crystal & symmetry & method & remark & maximum zone-center phonon frequency (no LO-TO splitting) [cm⁻¹] & measured \\
\hline
KHSiO3 & Cmce & r²SCAN & has imaginary modes; without LO-TO splitting & 2791 & - \\
rock-salt EuTe & Fm-3m & r2SCAN+rVV10 & without LO-TO splitting & 116 & EuTe (Fm-3m): highest zone-centre phonon = 110 cm⁻¹ (at 5 K, by far-infrared transmission, on a film) \\